Values from experiment

composition	unit cell volume (measured)
CaV3O7 (Pnma, Z = 4, 206 K, diffraction)	572 Å³, or 13.00 Å³ per atom